DFT results

[HSE] rhombohedral boron nitride: calculated VBM–CBM gap = 5.44 eV; vs measured: optical gap = 5.95 eV (3-layer polytype, 8 K, micro-photoluminescence)
[r²SCAN] Au₅Ba (space group P6/mmm): critical temperature Tc (Coulomb pseudopotential μ* = 0.10) = 2.4 K, critical temperature Tc (Coulomb pseudopotential μ* = 0.16) = 1.3 K
[r²SCAN] SrLiN (space group P4₂/mmc): electron Fröhlich coupling constant = 0.743, electron polaron binding energy = 41 meV, polaron mass for electrons = 0.31 m0, αh = 1.87, hole polaron binding energy = 104 meV, m* (hole polaron) = 2.4 m0
[optB88-vdW] Ba3PdSn3 (space group P-1): density of states N(E) averaged over approximately EF ± 0.4 eV = 0.598 states/eV per atom
[r²SCAN+D3(BJ)] Mg₃AsCl₃ (space group Pm-3m): formation energy = -1.66 eV per atom
[HSE06+SOC] In₂Ag₂Se₃S (space group C2), free carriers (electrons): thermoelectric power (TEP) at 900 K with doping of 1e+18 per cubic centimetre = -381 μV/K, thermoelectric power (TEP) at 900 K with doping of 1e+19 per cubic centimetre = -196 μV/K, thermoelectric power (TEP) at 900 K with doping of 1e+20 per cubic centimetre = -69 μV/K
[PET-OMat-S+D3(BJ) (machine-learned potential)] rock-salt sodium bromide (space group Fm-3m), 3 GPa: volume per atom = 23.1 Å^3/atom; vs measured: NaBr (Fm-3m) at ambient pressure: volume = 26.65 Å³/atom (305 K, diffraction)
[r²SCAN+rVV10] tetragonal Pb₂ZrTiO₆ (100) [perovskite (110)]/monoclinic SrBiO₃ (010): shortest interatomic distance across the interface = 2.01 Å